First-principles data

Within r²SCAN, Lu5Se4O in I4/mmm, #139 is found to have a formation energy of -1.9 eV per atom.
A pair made of an aluminum substitutional on germanium and a hafnium substitutional on germanium in α-quartz germanium oxide was studied in HSE06 (remark: the host may rearrange around Al_Ge–Hf_Ge(+1)), where its binding energy (positive if they attract) (Fermi level at the host's own trapped hole's level) equals -0.09 eV.
Within r²SCAN, KLi2AgP2O7 in C2221, #20 is found to have an electronic permittivity by r2SCAN of 2.64.
Within r²SCAN+rVV10, C5H8O3S2 in P21/c is found to have a volume of 11 Å³ per atom. In experiments on it, the volume is 11.37 Å³/atom (150 K, diffraction).
amorphous Cu38Ta62 was studied in r²SCAN (remark: a learned potential made the glass; some cells are partly ordered), where its harmonic heat capacity (500 K) equals 0.180 J/(g K) and its harmonic heat capacity (600 K) equals 0.181 J/(g K).
Ta4Mo2Re2O23 in R32 was studied in r²SCAN+rVV10, where its net magnetic moment equals 0.0 μB per atom.
Within r²SCAN, Ca2Mg3Ir2Ga in Cm is found to have a field gradient Vzz (Ga) of 7.57 ×10²¹ V/m², a field gradient's asymmetry (Ga) of 0.35, a quadrupole coupling size (Ga) of 31.3 MHz and a highest NQR line (Ga) of 16.0 MHz.
Within r²SCAN, Ho2HgO4 in C2/m (remark: without LO-TO splitting) is found to have a highest zone-center phonon frequency of 681 cm⁻¹.
Within r²SCAN + spin-orbit coupling, electrons as charge carriers in yttrium indium titanium sulfide (Y3In3TiS8) in R-3m, #166 (remark: The undoped crystal's own electrons and holes change the coefficient by 10 μV/K or more up to 10²⁰ per cm³ at 300 K, up to 10²⁰ at 600 K and up to 10²¹ at 900 K, and the second set's often at heavier doping and lower temperature too. Those values, of which some even have their sign reversed, hang on the gap, and on giving electrons and holes the same relaxation time. r2SCAN usually makes a gap too narrow. HSE06 gives these bands a gap of 0.30 eV) is found to have a Seebeck coefficient at 300 K (doping 1e+18 per cm³) of 58 μV/K, a Seebeck coefficient at 300 K (doping 1e+19 per cm³) of 0 μV/K, a Seebeck coefficient at 300 K (doping 1e+20 per cm³) of -117 μV/K and a Seebeck coefficient at 300 K (doping 1e+21 per cm³) of -66 μV/K.
Within r²SCAN with HSE06 band edges, a zinc-site vacancy in zinc beryllium selenide (Zn3BeSe4) in I-42m, #121 (Wyckoff position 2a (0, 0, 0)) is found to have a unpaired electrons (charge -1) of 1 and a unpaired electrons (charge -2) of 0.00.
Within PBEsol, Mg3In2Si3O12 in Pnma, #62 is found to have a volume of 12 Å³ per atom.
Within r²SCAN with HSE06 band edges, an aluminum substitutional on tin in NASICON-type RbSn2(PO4)3 (Wyckoff position 6c at (0, 0, 0.15), growth conditions giving the defect its lowest formation energy) (remark: further charges may be stable) is found to have a formation energy with Fermi level at valence band top (charge -1) of 3.44 eV.
Within vdW-DF3-opt2, rhombohedral elemental selenium in R-3, #148 (under 8 GPa) is found to have a lowest optical phonon at the zone centre (negative if imaginary) of 102.8 cm⁻¹.
Within r²SCAN+rVV10, Ti3PtN in R-3c is found to have a ratio of the second-greatest to the greatest of the three principal plasma energies of 1, a share of sunlight that a flat surface absorbs of 46 %, a transmittance of daylight through a film 10 nm thick of 26 %, a plasmonic quality −ε1/ε2 at 1550 nm of 0.00, a reflectance at 1550 nm of 63 % and a contrast of the reflectance between polarisations at 1550 nm of 5 points.
Within MACE-MPA-0 (machine-learned potential), the Sc-Ni-Ga compound ScNi3Ga2 in P63/mmc, #194 is found to have a bulk modulus of 129 GPa.
Within r²SCAN, europium magnesium osmium hydride (EuMg2OsH8) in P-3m1, #164 is found to have a magnetisation of 0.67 T.
Within r²SCAN+U, rubidium cobalt oxide (Rb3CoO3) in P63/m, #176 is found to have an energy above hull of 0.0 meV/atom and a density of 3.75 g/cm³.
Within MACE-MPA-0 (machine-learned potential), the Ni-Cu-Au compound Ni6CuAu in P2/m, #10 (1:1 superlattice) is found to have a volume of 12 Å³ per atom.
Within r²SCAN, the (100) surface of ZrSnO4 in Cmmm is found to have a surface ionization energy of 7.7 eV.
A pair made of a carbon substitutional on boron and a magnesium substitutional on boron in h-boron nitride was studied in HSE06, where its binding energy (positive if they attract) (C_B(+1) + Mg_B(0) → C_B–Mg_B(+1)) equals 1.02 eV and its binding energy (positive if they attract) (C_B(+1) + Mg_B(-1) → C_B–Mg_B(0)) equals 1.82 eV.
Within r²SCAN + spin-orbit coupling, rhombohedral GST-124 (remark: The undoped crystal's own electrons and holes change the coefficient by 10 μV/K or more up to 10¹⁸ per cm³ at 300 K, up to 10¹⁹ at 600 K and up to 10²⁰ at 900 K, and the second set's often at heavier doping and lower temperature too. Those values hang on the gap, and on giving electrons and holes the same relaxation time. r2SCAN usually makes a gap too narrow. HSE06 gives these bands a gap of 0.21 eV) is found to have a undoped conductivity over relaxation time (a, 300 K) of 0.34 ×10¹⁸ per Ω m s, a undoped conductivity over relaxation time (a, 600 K) of 1.8 ×10¹⁸ per Ω m s, a undoped conductivity over relaxation time (a, 900 K) of 5.2 ×10¹⁸ per Ω m s, a undoped conductivity over relaxation time (c, 300 K) of 0.027 ×10¹⁸ per Ω m s, a undoped conductivity over relaxation time (c, 600 K) of 0.35 ×10¹⁸ per Ω m s and a undoped conductivity over relaxation time (c, 900 K) of 1.6 ×10¹⁸ per Ω m s.
Cs2PbAs2S6 in P-3m1, #164 was studied in r²SCAN+rVV10, where its field gradient Vzz (Cs) equals 0.52 ×10²¹ V/m², its field gradient's asymmetry (Cs) equals 0.00, its quadrupole coupling size (Cs) equals 0.043 MHz, its highest NQR line (Cs) equals 0.009 MHz, its field gradient Vzz (Pb) equals -4.12 ×10²¹ V/m² and its field gradient's asymmetry (Pb) equals 0.00.
Within r²SCAN, GdSnO in P4/nmm is found to have a net magnetic moment of 0.0 μB per atom.
Zn3GaCr8S16 in R3m (at 300 K) was studied in r²SCAN (remark: metallic, and in good metals electrons carry most of the heat; the lattice part leaves out scattering by electrons, so may be too high), where its lattice thermal conductivity equals 17 W/(m K), its isotopically pure lattice thermal conductivity equals 18 W/(m K), its lattice thermal conductivity in 100 nm grains equals 7.2 W/(m K), its lattice thermal diffusivity equals 8.5 mm²/s, its isochoric heat capacity equals 2.04 MJ/(m³ K) and its heat capacity weighted anharmonic linewidth percent of frequency equals 0.66.
P6/mmm TaB2(10-12) deposited on F-43m BP(110) was studied in r²SCAN+rVV10, where its shortest distance across equals 1.88 Å and its interface dipole equals -1.15 eV.
Within r²SCAN, copper niobium selenide (CuNbSe2) in P63mc, #186 is found to have an absorption of a small sphere in water (400 to 700 nm) of 9.9 μm²/μm³ and an absorption of a small sphere in water (700 to 1350 nm) of 1.8 μm²/μm³.
magnesium lead tin selenide (MgPbSn4Se6) in P2/m, #10 (sheared by +2.4% between the [001] and [010] axes) was studied in HISS, where its energy relative to the unstrained cell equals 2.124 meV/atom and its shear stress equals 1.039 GPa.
Within BEEF-vdW, Sc4SSeTe4 in Pm, #6 is found to have a volume of 30 Å³ per atom.
strontium selenate (SrSeO4) in I41/a, #88 was studied in r²SCAN, where its volume equals 14 Å³ per atom. In experiments on SrSeO4 (P21/c), the volume is 14.52 Å³/atom (diffraction).
Within r²SCAN, the Sc-V-Bi compound Sc6VBi2 in P-62m, #189 is found to have a formation energy of -0.4 eV per atom.
Within PBEsol+DMFT at 600 K with a fixed double counting, Ag3MoTe4 in P-43m (double counting: fixed, kelvin: 600) is found to have a magnetic ions' share of the states at the poorer edge of the gap by DMFT, taken as 0 if there is no gap or a wide band sets it of 0.00 %.
Within HSE12+SOC, the Sc-Sn compound Sc2Sn in P63/mmc, #194 is found to have a volume of 22 Å³ per atom.